Simulation summary

r²SCAN with HSE06 band edges run on Ca3Al2As4 [C2/c], As on Al's site (remark: further charges may be stable) finished: unpaired electrons (charge +2) = 0.00, unpaired electrons (charge +1) = 1, unpaired electrons (charge 0) = 0.00, unpaired electrons (charge -2) = 0.00
r2SCAN meta-GGA run on AlOSc2Ti [P4/mmm, #123] finished: calculated band gap = 0.00 eV
r²SCAN+rVV10 run on MnSnTe2 [R-3m, #166], 119Sn Mössbauer effect finished: isomer shift against CaSnO3 or SnO2 (Sn) = 3.61 mm/s, quadrupole splitting (Sn) = 0.02 mm/s, field gradient Vzz (Sn) = -0.20 ×10²¹ V/m², field gradient's asymmetry (Sn) = 0.00
r²SCAN+rVV10 run on InSbTe [P-3m1, #164] finished: bulk modulus = 23 GPa
r2SCAN meta-GGA run on ferberite (ferrous tungstate) [P2/c, #13], (010) face finished: adsorption energy of H on an anion = 0.52 eV
r²SCAN+rVV10 run on YMg(100) [Pm-3m] grown on Cu2CdGeTe4(001) [I-42m] finished: shortest distance across = 2.78 Å, interface dipole = -1.79 eV
r²SCAN+rVV10 run on Pb(111) on W-ended WC(0001) (tungsten carbide structure) finished: work of separation = 2.34 J/m², work of adhesion (at most twice the metal's surface energy) = 0.93 J/m², contact angle = 0 degrees, spacing = 2.47 Å
r2SCAN meta-GGA run on MgZr2N [R-3m] finished: density of states within about 0.2 eV of the Fermi level = 0.638 states/eV per atom, mean Fermi velocity = 3.221 10⁵ m/s, Drude plasma energy (mean over directions) = 3.566 eV, Drude plasma energy (in the basal plane) = 3.710 eV, Drude plasma energy (along c) = 3.258 eV, resistivity times mean free path, ρλ (mean over directions) = 15.51 10⁻¹⁶ Ω m²
r2SCAN meta-GGA run on Ba5Mg4Zn4 [I4/m] (remark: metallic, and in good metals electrons carry most of the heat) finished: bulk over shear modulus = 1.82, longitudinal sound speed = 3.13 km/s, transverse sound speed = 1.76 km/s, mean sound speed = 1.96 km/s, Debye temperature = 183 K, minimum lattice thermal conductivity = 0.36 W/(m K)
r²SCAN+rVV10 run on Br6PoRb2 [I4/m, #87] finished: calculated least direct gap with spin-orbit coupling = 2.17 eV
rSCAN run on Bi2O6Pb [P-31m, #162] finished: electron effective mass = 0.38 m_e
r²SCAN+rVV10 and r²SCAN run on Sb2S3 [P21/c] finished: mean longitudinal polar phonon = 30 meV
r²SCAN+rVV10 run on F-43m GaSb(110) on P-4m2 InGaAs2(112) [zincblende (110)], fit 2 finished: work of separation = 1.43 J/m², shortest distance across = 2.44 Å, interface dipole = -0.05 eV
r²SCAN+U run on CoO5Te2 [Pnma, #62] finished: largest atomic moment = 2.60 μB, magnetisation = 0.00 T, lead of parallel spins over the best other order = -4 meV per magnetic atom
r2SCAN meta-GGA run on Ac4O7Pd [C2/m, #12] finished: mean Bader charge (Pd) = 0.73 e, mean Bader charge (Ac) = 2.22 e, mean Bader charge (O) = -1.37 e
r²SCAN+U run on O8S2TlV [R-3, #148] finished: magnetisation = 0.14 T
HSE06+D3 run on antimony(III) selenide [Pnma, #62] finished: volume = 25.6 Å³/atom [experiment: volume = 27.09 Å³/atom (diffraction)]
OFR2 run on Mo2RhAl [P4/mmm] finished: volume = 14.6 Å³/atom
r2SCAN meta-GGA run on B6Ni20Zn3 [Fm-3m, #225] finished: states at the Fermi level = 0.46 per eV per atom
HSE06 hybrid DFT run on Ir3Zn [Pmmm, #47] finished: calculated band gap = 0.00 eV
r2SCAN meta-GGA run on Ag5Au3S4 [P1] finished: shear modulus = 9.0 GPa, Young's modulus = 25.6 GPa, Poisson ratio = 0.42, density = 8.30 g/cm³, hydrostatic bulk modulus = 44.6 GPa, universal anisotropy index = 4.6
r²SCAN with independent particles and HSE06's gap, at long wavelengths run on barium diazide [P21/m, #11] finished: long-wave birefringence by independent particles = 0.513, long-wave refractive index by independent particles = 1.85
r2SCAN meta-GGA run on NbVZn4 [F-43m, #216] finished: states at the Fermi level per eV per atom of its element (Nb 4d) = 1.80, states at the Fermi level per eV per atom of its element (V 3d) = 1.68, states at the Fermi level per eV per atom of its element (Zn 3d) = 0.020
r2SCAN meta-GGA run on LaYRu2Zn [Imm2] finished: absorption of a small sphere in water (400 to 700 nm) = 13 μm²/μm³, absorption of a small sphere in water (700 to 1350 nm) = 5.0 μm²/μm³